DFT results

Cr₃Mn₃O₈ in C2/m by r2SCAN+U → compression modulus 181 GPa
YB6 in Pm-3m by DFT-r2SCAN → compression modulus 180 GPa [experimental value: bulk modulus = 165.9 GPa (cubic CaB6-type, 300 K, synchrotron X-ray diffraction in diamond anvil cell)]
GeVB₂O₆ in R3̄ by r2SCAN+U → compression modulus 180 GPa
Ni₈MnCa₃ in R3m by DFT-r2SCAN → compression modulus 112 GPa